First-principles data

Compound, Symmetry, Case, Method, Remark, Result, measured
monoclinic sodium scandium titanium telluride Na3Sc2TiTe6, "C2/m, #12", -, r²SCAN+rVV10, -, hole mass (along b) 2.3 m_e; hole mass (normal to the bc plane) 3.6 m_e; hole mass (along c) 9.1 m_e, -
orthorhombic intermetallic Ti2TaAl, "Cmcm, #63", -, r2SCAN, -, interband ε2 (3 eV) 18; interband ε2 (5 eV) 8.0, -
orthorhombic La3SiN4F, "Pnma, #62", -, r2SCAN, -, electron density of states mass 1.6 m_e; effective density of conduction states at 300 K 5e+19 per cm³; distance to the next conduction band 0.17 eV; hole mass 1.7 m_e; hole density of states mass 4.8 m_e; effective density of valence states at 300 K 2.6e+20 per cm³, -
trigonal bismuth iron iridium oxide BiFeIrO6, "P-31c, #163", -, r2SCAN, -, volume 11.6 Å³/atom, -
Zr5Co, Cm, -, r2SCAN, -, states at the Fermi level per eV per atom of its element (Zr 4d) 1.02; states at the Fermi level per eV per atom of its element (Co 3d) 0.61, -
monoclinic Cu5SnO10B2, "P21/c, #14", "interchange of one Cu atom and one Sn atom, charge: 0", r2SCAN, -, energy to exchange two nearby atoms 0.89 eV, -
corundum-type Nb2Mg4O9, -, -, r²SCAN shifted to the HSE06 gap, -, refractive index at long wavelengths 1.96; electronic permittivity 3.85; refractive index at 589 nm 2.00; birefringence at long wavelengths 0.067; birefringence at 589 nm 0.073; Abbe number 36, -
tetragonal intermetallic LaZrZn2, "P4/mmm, #123", -, r2SCAN, -, energy of formation -0.27 eV/atom, -
Pd2TiSn, P4/mmm, -, HSE06, -, calculated band gap 0.00 eV, -
tetragonal potassium thallium neptunium fluoride KTl2NpF8, "I-4m2, #119", -, r²SCAN+U, -, energy above hull 78 meV/atom; density 6.33 g/cm³, -
Zr3W deposited on SiO2, -, -, r2SCAN, a learned potential made the glass, effective work function 3.58 eV; work function of the parted electrode 3.32 eV; unrelaxed work of separation 3.00 J/m², -
tetragonal intermetallic U2Pd2Sn, "P4/mbm, #127", -, MS-PBEl, -, density of states within about 0.2 eV of the Fermi level 2.503 states/eV per atom; spin polarisation near the Fermi level 73.48 %; largest spin moment on one atom 2.072 μB, "ordered moment 2 μB (for U, 10 K, neutron diffraction)"
hexagonal zirconium nitride ZrN, "P-62m, #189", +1.2% equibiaxial strain in (0001), PET-OMAD-S (machine-learned potential), without LO-TO splitting, top optical phonon 628 cm-1, -
trigonal iron silicide Fe2Si, "P-3m1, #164", under +0.75% shear between [0001] and [11-20], CHGNet 0.3.0 (machine-learned potential), -, lowest optical phonon at the zone centre (negative if imaginary) 56.13 cm⁻¹, -
monoclinic lithium nickel fluoride Li2Ni3F8, "C2/m, #12", -, r2SCAN, -, calculated band gap 3.09 eV, -
hexagonal intermetallic SrCa2Ag6, "P6/mmm, #191", -, r2SCAN, -, width of hyperbolic range 0.11 eV; mean interband ε2 from 800 to 2500 nm 15, -